Simulation summary

| compound | symmetry | system | functional | remark | result |
|---|---|---|---|---|---|
| CsZnVCl6 | C2 | - | r²SCAN+U+rVV10 | - | zz component of the Cs electric-field-gradient tensor in its principal axis system -8.39 ×10²¹ V/m²; Cs-site field-gradient asymmetry parameter 0.05; Cs quadrupolar coupling constant CQ (absolute value) 0.696 MHz; max. NQR freq. (Cs) 0.149 MHz; zz component of the Zn electric-field-gradient tensor in its principal axis system 1.08 ×10²¹ V/m²; Zn-site field-gradient asymmetry parameter 0.13 |
| Y4CoCu3 | Pmm2 | - | r²SCAN | the magnetic order is undecided | highest magnetic moment on any atom 1.33 Bohr magnetons; magnetisation μ0M 0.04 T; magnitude of the spin polarization at the Fermi level 18 %; E(lowest non-FM order) − E(FM) 2 meV per magnetic atom |
| tetragonal FrAlN4H8 | P4/n, tetragonal | - | r²SCAN+rVV10 shifted to the HSE06 gap | - | index of refraction at 589 nm for light polarized perpendicular to the c-axis 1.72; index of refraction along c at a wavelength of 589 nm 1.69 |
| trigonal strontium astatide | P-3m1, trigonal | - | rev-vdW-DF2 | - | E_form -1.7 eV/atom |
| triclinic Ti7Cr2O17 | P-1, triclinic | - | r²SCAN+U | - | E_form -3.1 eV/atom |
| Mo4AlGeC2 | P-6m2 | -1.2% biaxial strain in the (10-10) plane | HSE06 | - | volume per atom 13 Å³/atom |
| triclinic V6Fe4Mn3O24 | P-1, triclinic | - | r²SCAN+U | - | E_form -2.2 eV/atom |
| rhombohedral Nb2ZrC2 | R-3m, rhombohedral | - | r²SCAN | - | volume per atom 14 Å³/atom |
| rutile molybdenum dioxide | - | - | r²SCAN+U | - | L* 44; a* value 15; yellowness (b*) 14; CIELAB chroma 20 |
| shandite SnInCo3S2(0001) surface | - | S termination above Co3Sn, from the bulk band edges | HSE06 | - | surface electron affinity 5.2 eV |
| Sr2NH | R-3m | - | r²SCAN | - | ⟨V_Bader⟩(Sr) 20.1 Å3; ⟨V_Bader⟩(N) 21.6 Å3; ⟨V_Bader⟩(H) 17.2 Å3 |
| Ca3As4 | Fdd2 | - | HSE06 | - | calculated band gap Eg 1.0 eV |
| Sr2YAlS5 | Cmc21 | (100) surface, ending in Sr2YAlS5 over Sr2YAlS5 | r²SCAN | - | outward shift δz of outer Al atoms with respect to mid-slab -0.41 Å; outward shift δz of outer Y atoms with respect to mid-slab -0.25 Å; outward shift δz of outer Sr atoms with respect to mid-slab -0.25 Å |
| ErMn2O5 | Pbam | at 600 K | r²SCAN+U | - | median mean free path of heat-carrying phonons 33 nm; median group velocity of heat-carrying phonons 3.3 km/s; median τ of heat-carrying phonons 7.7 ps |
| monoclinic K2GeBr4 | C2/m, monoclinic | at the lattice parameters of K2SnBr4 | G0W0+BSE | - | exciton binding energy (lowest direct state) 0.679 eV; index of refraction at 589 nm (excitons included) 2.064 |
| Y3RhPt2Zn3 | P-62m | - | r²SCAN | - | shear elastic modulus 33.2 GPa; elastic modulus (E) 90.5 GPa; lateral contraction ratio ν 0.36; density 9.14 g/cm3; bulk modulus B 109 GPa; universal anisotropy index A^U 0.26 |
| β-beryllium oxide | - | uniaxial strain ∥ [110]: +2% | MS0 | - | E(ε) − E(0) 3.024 meV atom⁻¹; uniaxial normal stress (compression negative) 7.215 GPa |
| TaSn2 | Fddd | - | r²SCAN | - | Bader partial charge averaged over Ta sites 0.59 e; Bader partial charge averaged over Sn sites -0.29 e |
| SnS2/GaS van der Waals heterostructure | - | - | r²SCAN+rVV10 | - | binding energy between the layers 12.4 meV/Å^2; d_int 3.49 Å; interlayer dipole step 0.0154 eV |
| triclinic C3H5NS2 | P-1, triclinic | pressurized to 3 GPa | HSE06+D3 | - | calculated band gap Eg 3.6 eV |
| monoclinic yttrium tantalate | P21/c, monoclinic | - | r²SCAN shifted to the HSE06 gap | - | refractive index nb at 589 nm 2.06; principal refractive index at 589 nm (axis inclined 32° to c) 2.06; n(589 nm) at 52° from the a axis 2.17 |
| LiNbO3-type zinc metagermanate | - | temperature: 300, bands: hse06, carriers: electrons, doping: 19 | AMSET (r²SCAN's bands fitted to HSE06's, with spin-orbit coupling) | - | AMSET-predicted Seebeck coefficient α at room temperature for 10¹⁹ cm⁻³ electron doping -109 μV/K; maximum n-type power factor at room temperature (AMSET) 3.5 μW/(cm K²); maximum n-type power factor along the best axis at room temperature (AMSET) 3.5 μW/(cm K²); AMSET peak σS² along the most favourable axis divided by σS² along the least favourable axis at equal n-type doping and 300 K 1.0; maximum n-type thermoelectric figure of merit at room temperature for an assumed κL 0.10 |
| monoclinic Au3YP2 | Cm, monoclinic | - | r²SCAN+rVV10 | - | volume per atom 21 Å³/atom |
| Fm-3m NdSb(100) on P42/mnm MgTa2O6(100) | - | - | r²SCAN+rVV10 with HSE06 band edges | this method failed a lab check: a barrier's change between two metals on one substrate; 4f levels left out | Schottky barrier Φn 0.404 eV; Schottky barrier Φp 4.04 eV |
| rhombohedral YAlB2O6 | R-3, rhombohedral | - | an estimate of Ce³⁺'s light (r²SCAN+U ΔSCF and a learned potential's force constants) | - | estimated ΔE_Stokes(Ce³⁺) 0.22 eV; estimated bandwidth of each component of the Ce³⁺ emission doublet at room temperature 203 meV |
| 1T-platinum disulfide | - | - | HSE06, on the structure from r²SCAN+rVV10 | - | HSE06 electronic dielectric constant 12.91 |
| monoclinic Pd3NiAgSe4 | P21, monoclinic | double counting: fixed, bands: pbesol, kelvin: 600 | PBEsol+DMFT at 600 K with a fixed double counting, paramagnetic | - | charge gap of the paramagnetic DMFT solution 0.0 eV; mass renormalisation factor within DMFT 1.27; DMFT Sommerfeld coefficient Cel/T per formula unit 16.0 mJ/(mol K²); maximum persistent local magnetic moment along one axis in the paramagnetic state (DMFT) 0.20 Bohr magnetons; largest unscreened (instantaneous) local moment along one axis within DMFT 1.03 Bohr magnetons |
| MgTcF6 | P-31c | - | r²SCAN | - | calculated band gap Eg 2.8 eV |
| Mg4Pt15Al | P4/mmm | - | r²SCAN | - | zz component of the Al electric-field-gradient tensor in its principal axis system -0.24 ×10²¹ V/m²; Al-site field-gradient asymmetry parameter 0.00; Al quadrupolar coupling constant CQ (absolute value) 0.848 MHz; max. NQR freq. (Al) 0.254 MHz |
| orthorhombic Hf8FeTe6 | Pmmn, orthorhombic | - | r²SCAN | - | calculated band gap Eg 0.0 eV |
| triclinic AlAgP2Se5S | P1, triclinic | - | rVV10 | without LO-TO splitting | ω_max(Γ) 481 cm^-1 |
| orthorhombic Ga2Ca3Ge2 | Immm, orthorhombic | - | r²SCAN | metallic, and in good metals electrons carry most of the heat | bulk-to-shear modulus ratio 1.33; longitudinal sound velocity vL 5.14 km/s; transverse speed of sound 3.15 km/s; average speed of sound 3.48 km/s; Debye temperature (ΘD) 359 K; κph,min 0.77 W/mK |